First-principles data

Crystal; Space group; Theory; Isotropic shear modulus [GPa]; Isotropic modulus of elasticity E [GPa]; Isotropic transverse contraction ratio; Elastic stiffness coefficient c11 [GPa]; Elastic stiffness coefficient c12 [GPa]; Elastic stiffness coefficient c13 [GPa]; experiment
orthorhombic osmium diboride; No. 59; HSE06+D3; 202; 510; 0.263; 646; 196; 134; Young's modulus = 410 GPa (polycrystal, nanoindentation)
tetragonal holmium orthovanadate; No. 141; HSEsol; 58.0; 155; 0.333; 280; 54.7; 95.8; C11 = 246.4 GPa